Experimental results

LaIrSi3 (I4mm, 10 atoms per cell) by measurement -> unit cell volume 180.4 Å³, or 18.04 Å³ per atom
Rb2PbO3 (Cmc21, Z = 4) by measurement -> unit cell volume 488 Å³, or 20.33 Å³ per atom